First-principles data

When Zr3PdPt2Ga2Al in Amm2 is calculated with r²SCAN, the N(EF) with SOC is 0.24 per eV per atom.
We ran r²SCAN+U on PbFe2V2O8F2 in C2/m and found that its magnetic moment per atom is 0.00 μB per atom.
When K2CdP2O7 in C2/c is calculated with r²SCAN, the theoretical minimum direct band gap is 4.76 eV.
When Bi_Mn (5-fold site) in Mn3N2 in I4/mmm (substituted fraction x = 1/24) is calculated with HSE, the total magnetization of the cell is 0.910 Bohr magnetons and the maximum atom-resolved spin moment is 3.662 Bohr magnetons.
We ran PET-OMat-S (machine-learned potential) on ZrSn3S7Se in R3m and found that its isotropic shear modulus μ (Hill approximation) is 20.73 GPa, its VRH Young's modulus is 51.81 GPa, its elastic modulus C11 is 66.49 GPa, its elastic modulus C12 is 19.87 GPa, its elastic modulus C13 is 16.07 GPa and its elastic modulus C33 is 73.11 GPa.
We ran r²SCAN+rVV10 with HSE06 band edges on V_Te in ordered Ba0.5Ca0.5Te2 in P4/nbm (at the allowed chemical potentials that minimize its formation energy) and found that its formation energy at the VBM for charge state 0 is 0.86 eV, its formation energy at the VBM for charge state -1 is 1.73 eV and its formation energy at the VBM for charge state -2 is 3.14 eV.
When Eu_Cd in ordered CdTe0.2S0.8 in I-4m2 (2a (0, 0, 0)) is calculated with r²SCAN+rVV10 with HSE06 band edges, the ZPL position for electron capture by a center of charge +1 is 0.92 eV, the lattice reorganization energy λ (e⁻ capture, initial q = +1) is 0.09 eV, the PL peak position for radiative electron capture by the +1 charge state is 0.83 eV and the spectral width of the emission at T = 300 K (e⁻ capture, initial q = +1) is 0.16 eV.
We ran GGA-PBEsol on the HfTi2N2(100) surface in Immm (6.2 Å slab) and found that its electronic density of states near the Fermi level (within about 0.2 eV) is 0.750 states/eV per atom.
We ran r²SCAN on TiTaNbMo in Imm2 and found that its magnitude of e²qQ/h at the Ta site is 803 MHz, its highest NQR transition frequency for Ta is 169 MHz, its Vzz at the Nb nucleus is -4.71 ×10²¹ V/m², its EFG asymmetry (Nb) is 0.60, its magnitude of e²qQ/h at the Nb site is 36.4 MHz and its highest NQR transition frequency for Nb is 5.89 MHz.
We ran r²SCAN on Sc2Pt4AlGe in Amm2 and found that its average QTAIM charge of Sc is 1.70 e, its average QTAIM charge of Pt is -1.42 e, its average QTAIM charge of Al is 1.98 e and its average QTAIM charge of Ge is 0.31 e.
We ran r²SCAN on CrNi5 in F-43m (remark: not the ground state; without LO-TO splitting) and found that its highest Γ-point phonon frequency is 424 cm⁻¹.
When La2In3Sn in Pmm2 is calculated with r²SCAN, the bandwidth of hyperbolic dispersion is 0.00 eV and the mean interband ε″ (800–2500 nm) is 24.
We ran r²SCAN on Ni5B16 in Pmma and found that its ⟨V_Bader⟩(Ni) is 8.8 Å^3 and its ⟨V_Bader⟩(B) is 6.9 Å^3.
We ran r²SCAN on Ca7SnN6 in Ibam (at 600 K) and found that its intragranular κ_lat along the a axis (grain size 100 nm) is 1.6 W/m-K, its lattice thermal conductivity along the b axis within a single 100 nm grain is 1.8 W/m-K and its intragrain lattice thermal conductivity along c for a grain size of 100 nm is 1.5 W/m-K.
When SiSe2F5 in C2/m is calculated with DFT-LDA (remark: doubtful: it includes the strain energy of another functional's geometry), the formation energy is -2.31 eV/atom.
When the Pt2Sn3/β-Ga2O3(-201) contact is calculated with r²SCAN, the energy per unit interface area is 1.23 J/m2.
We ran HISS on Na2HgSiS4 in I-42m (-1.5% uniaxial strain parallel to [110]) and found that its lowest zone-center optical phonon frequency (negative if imaginary) is 50.07 cm⁻¹.
When Al_i in wurtz-stannite Ag2CdSiS4 is calculated with a hydrogen-like model (on r²SCAN's band mass) (remark: a hydrogen-like estimate), the donor CTL below the CB minimum is 0.04 eV.
When HgAl2Te4 in I-4 is calculated with r²SCAN+SOC, the S (undoped, τ ∝ 1/DOS, 600 K) is -603 μV K⁻¹ and the S (undoped, τ ∝ 1/DOS, 900 K) is -520 μV K⁻¹.
We ran r²SCAN on chalcopyrite CdGeP2 in I-42d ((001) biaxial strain, ε = +1.5%) and found that its volume per atom is 22.7 A^3/atom. As measured, unstrained CdGeP2 (I-42d) has a volume of 22.15 Å³/atom (diffraction).
When LaIr2SnAs in P4/nmm is calculated with r²SCAN, the As 4p orbital occupancy per atom is 3.4 and the mean energy of the filled arsenic 4p states measured from the Fermi level is -4.41 eV.
We ran r²SCAN on LaCrSi2 in Cmcm (remark: not the ground state) and found that its electronic density of states near the Fermi level (within about 0.2 eV) is 0.389 states/eV per atom, its spin polarization around the Fermi energy is -35.11 % and its maximum atom-resolved spin moment is 2.955 Bohr magnetons.
We ran GGA-PBEsol on TiMoC in Cm and found that its lowest zone-center optical phonon frequency (negative if imaginary) is 160.0 cm⁻¹, its electron-phonon coupling constant λ is 0.328 and its 300 K electron mean free path is 3.801 nm.
When Rb2YNpSe4 in P2/m is calculated with r²SCAN+rVV10, the ⟨V_Bader⟩(Rb) is 28.4 Å^3, the ⟨V_Bader⟩(Y) is 15.6 Å^3, the ⟨V_Bader⟩(Np) is 22.3 Å^3 and the ⟨V_Bader⟩(Se) is 38.6 Å^3.